Computed values

We ran DFT (r2SCAN) on ordered Si$_{0.5}$Ge$_{0.25}$Sn$_{0.25}$ (Fmm2) (uniaxial strain ∥ [010]: -1.5%) and found that its energy relative to the unstrained cell is 1.521 meV/atom and its uniaxial stress, positive in tension is -1.183 GPa.
We ran PBE+D4 on a sheet of As2S3 and found that its theoretical band gap is 1.94 eV.
When KNa$_{2}$AgBr$_{4}$ (I$\bar{4}$m2) (element: Ag) is calculated with r2SCAN+rVV10, harmonic, the lowest optical phonon at Γ (negative if imaginary) by r2SCAN is 26 cm⁻¹, the highest phonon at Γ without the LO shift by r2SCAN is 206 cm⁻¹, the lowest phonon among the waves that double the cell (negative if imaginary) by r2SCAN is 19 cm⁻¹, the most imaginary phonon (negative, or 0 if there is none) by r2SCAN is 0 cm⁻¹, the top of the phonon spectrum by r2SCAN is 225 cm⁻¹ and the mean phonon frequency by r2SCAN is 99 cm⁻¹.
We ran DFT (r2SCAN) on MgTl$_{3}$ (Imm2) and found that its theoretical band gap is 0.00 eV.
When In$_{3}$P$_{2}$Sb (Imm2) is calculated with DFT (PBEsol), the elastic Debye temperature is 251.3 K.
We ran the Bethe-Salpeter equation (on r2SCAN's bands) on CoSc(BO$_{3}$)$_{2}$ (R$\bar{3}$) and found that its binding energy of the lowest singlet exciton by the Bethe-Salpeter equation is 2.217 eV, its height of the first bright exciton above the lowest singlet is 1877 meV, its separation of the lowest singlet from the first that isn't dark is 1797 meV, its total oscillator strength of the first bright exciton is 0.46 per nm³, its best-polarised oscillator strength of the first bright exciton is 0.7 per nm³ and its height of the lowest singlet exciton above the lowest triplet is 732.8 meV.
We ran DFT (r2SCAN) on CaFe2P2 (I4/mmm) and found that its highest vibration at Γ, without the longitudinal shift is 367 cm⁻¹, its lowest optical vibration is 144 cm⁻¹ and its root-mean-square frequency of the vibrations is 245 cm⁻¹.
We ran DFT (r2SCAN) on WNbC2 (Pmm2) (on the lattice of WVC2) and found that its theoretical band gap is 0.00 eV.
When SnSi$_{5}$ (I$\bar{4}$m2) is calculated with DFT (PBE), the formation energy is 0.10 eV/atom.
We ran DFT (PBEsol) on rock-salt MgS ((001) plane strained biaxially by -1%) and found that its density is 2.736 g/cm³, its mean distance to the nearest neighbour is 2.563 Å, its shortest distance from Mg to its first shell of neighbours is 2.563 Å, its longest distance from Mg to its first shell of neighbours is 2.603 Å and its strain normal to the (001) plane is 0.548 %. Experiment gives unstrained MgS (Fm-3m) a density of 2.68 g/cm³ (pycnometry).
We ran r2SCAN+rVV10 on CuAlTe2 (I-42d) and found that its density is 5.31 g/cm³, its energy above competing phases is -32 meV/atom and its cohesive energy is 3.62 eV/atom. When it is measured, the density is 5.47 g/cm³ (chalcopyrite, 298 K).
When antifluorite Mg$_{2}$Sn (Fm$\bar{3}$m) (pressurized to 2 GPa) is calculated with DFT (PBEsol) (remark: without LO-TO splitting), the highest zone-center phonon frequency is 230 cm-1. In the lab, Mg2Sn (antifluorite, Fm-3m) at ambient pressure shows a highest zone-centre phonon of 221 cm⁻¹ (ceramic, 300 K, Raman spectroscopy).
We ran r2SCAN+rVV10 on BiTeCl (P-3m1) and found that its net magnetic moment is 0.00 μB/atom.
We ran r2SCAN, fully quasi-harmonic on TlSe-type KInS$_{2}$ and found that its mean linear thermal expansion at 300 K in the full quasi-harmonic approximation by r2SCAN is 28.9 10⁻⁶/K.
When SiO$_{2}$ (I4/m) is calculated with r2SCAN+rVV10, the lowest optical vibration at Γ is 52 cm⁻¹ and the highest vibration at Γ, with the longitudinal shift is 1273 cm⁻¹.
We ran DFT-LDA on ordered AlP$_{0.5}$Sb$_{0.5}$ (P$\bar{4}$m2) and found that its theoretical smallest direct gap is 0.526 eV.
We ran DFT (r2SCAN) on MoZnB (Cmcm) and found that its bulk modulus is 188 GPa.
We ran DFT (PBEsol) on CaIrSi3 (I4mm) (on the lattice of LaIrSi3) and found that its resistivity from phonons at 300 K (in the basal plane) is 33.73 μΩ cm, its resistivity from phonons at 300 K (along c) is 25.27 μΩ cm, its electron-phonon coupling constant λ is 0.538 and its electrons' mean free path at 300 K is 5.950 nm. Experiment gives unstrained CaIrSi3 (noncentrosymmetric tetragonal, CeIrSi3 structure type, I4mm) an electron–phonon coupling constant of 0.56 (single crystal, by McMillan's formula, specific heat with McMillan inversion).
When orthorhombic Ca$_{3}$AsN is calculated with r2SCAN+rVV10, the net magnetic moment is 0.00 μB/atom.
We ran DFT (PBE) on In$_{2}$YAlN$_{4}$ (I$\bar{4}$2m) and found that its density is 5.577 g/cm³, its mean distance to the nearest neighbour is 2.033 Å, its lattice constant a is 5.027 Å, its lattice constant c is 9.462 Å and its mean distance from the Y site to its 4 nearest neighbours is 2.264 Å.
We ran r2SCAN+rVV10 on Cs$_{3}$IO(IO$_{3}$)$_{2}$ (P1) and found that its theoretical band gap is 2.31 eV.
When Mg$_{3}$Pd$_{3}$SnSb$_{2}$ (P3m1) (wavelength: 633, thickness: 10) is calculated with PBEsol, from the optical spectrum, the plasma energy of the free electrons is 5.53 eV.
When ZrRhSn (P$\bar{6}$2c) is calculated with DFT (r2SCAN), the volume is 19.0 Å³/atom.
We ran r2SCAN+rVV10 on GdFe(NH$_{2}$)$_{6}$ (P$\bar{1}$) (remark: the magnetic order is undecided) and found that its net magnetic moment is 0.05 μB/atom.
We ran DFT-LDA on InBP$_{2}$ (P$\bar{4}$m2) and found that its lowest optical phonon at the zone centre (negative if imaginary) is 118.6 cm⁻¹.
We ran r2SCAN+rVV10 on Li$_{3}$GdH$_{6}$ (R$\bar{3}$) (remark: the magnetic order is undecided) and found that its net magnetic moment is 0.70 μB/atom.
When MgBeSe$_{2}$ (P3m1) is calculated with PET-OMAD-S (machine-learned potential), the bulk modulus is 57 GPa.
When Cd$_{3}$TeO$_{6}$ (R$\bar{3}$) is calculated with DFT (r2SCAN), the volume is 13.5 Å³/atom.
We ran r2SCAN+rVV10 on Na$_{3}$LaI$_{3}$Br$_{3}$ (P2$_{1}$/c) and found that its volume is 32.7 Å³/atom.
When Li$_{2}$LuNi (Cmcm) is calculated with DFT (r2SCAN), the theoretical band gap is 0.00 eV.
We ran PET-OMat-S (machine-learned potential) on ScY$_{2}$GaN$_{4}$ (R$\bar{3}$m) and found that its shear modulus (Hill average) is 62.31 GPa, its Young's modulus (Hill average) is 166.4 GPa, its elastic constant C11 is 301.2 GPa, its elastic constant C12 is 125.2 GPa, its elastic constant C13 is 81.46 GPa and its elastic constant C33 is 334.6 GPa.
We ran DFT (PBEsol) on ilmenite-type ZnTiO3 (R-3) and found that its shear modulus (Hill average) is 59.68 GPa, its Young's modulus (Hill average) is 162.1 GPa, its elastic constant C11 is 336.2 GPa, its elastic constant C12 is 173.1 GPa and its elastic constant C13 is 116.6 GPa.